First-principles data

hybrid DFT (HSE06) run on cubic zirconium trialuminide, at p = 6 GPa finished: volume per atom = 16 Å3/atom [expt.: ZrAl3 (I4/mmm) at ambient pressure: volume = 17.26 Å³/atom (diffraction)]
DFT (r2SCAN) run on YTaON₂ [Pnma] finished: volume per atom = 12 Å3/atom
rVV10 run on C₃₀H₁₈ [C2/c], at p = 2 GPa finished: volume per atom = 9 Å3/atom [expt.: C30H18 (C2/c) at ambient pressure: volume = 10.65 Å³/atom (296 K, diffraction)]
r2SCAN+rVV10 run on Bi2MgSe4 [Fd-3m] finished: volume per atom = 29 Å3/atom